Simulation summary

At the HSE06 with spin–orbit coupling level, holes in CuC4ONH7Cl (C2/m, No. 12) (remark: The holes are so heavy that they may hop rather than move in bands, which the calculation assumes) shows a highest power factor over relaxation time (300 K) of 11 ×10¹⁰ W/(m K² s), a highest power factor over relaxation time (600 K) of 11 ×10¹⁰ W/(m K² s) and a highest power factor over relaxation time (900 K) of 9.8 ×10¹⁰ W/(m K² s).
At the DFT-HSE06 level, Mn2N (P42/mnm, No. 136) shows a theoretical band gap of 0.00 eV.
At the DFT-r2SCAN level, ThNaKF6 (P-3, No. 147) shows a quadrupole coupling size (Na) of 4.00 MHz, a highest NQR line (Na) of 2.00 MHz, a field gradient Vzz (Th) of -15.6 ×10²¹ V/m², a field gradient's asymmetry (Th) of 0.00, a quadrupole coupling size (Th) of 1170 MHz and a highest NQR line (Th) of 351 MHz.
At the DFT-r2SCAN level, SnIn2Ca3 (Cmmm, No. 65) shows a permittivity at 633 nm (ε1) of -11 and a permittivity at 633 nm (ε2) of 12.
According to DFT-HSE06, Ni2SiO4 (Fd-3m) (+3% biaxial strain in the (001) plane, other dimensions held) has a largest spin moment on one atom of 1.728 μB. As measured, unstrained Ni2SiO4 (Pnma) has an ordered moment of 2.03 μB (for Ni, 2 K, neutron powder diffraction).
At the PBE+U level, V4O7 (P-1) shows a formation energy of -2.48 eV/atom. Experimentally, it has a formation enthalpy of -631 kcal/mol (298 K).
According to DFT-r2SCAN, the (0001) Zr3O surface (R32, No. 155) (top layer O, then 3 Zr) has a work function of 3.92 eV.
According to DFT-HSE06, AgLaCa2F8 (P4/mmm, No. 123) has a theoretical least direct gap of 5.61 eV.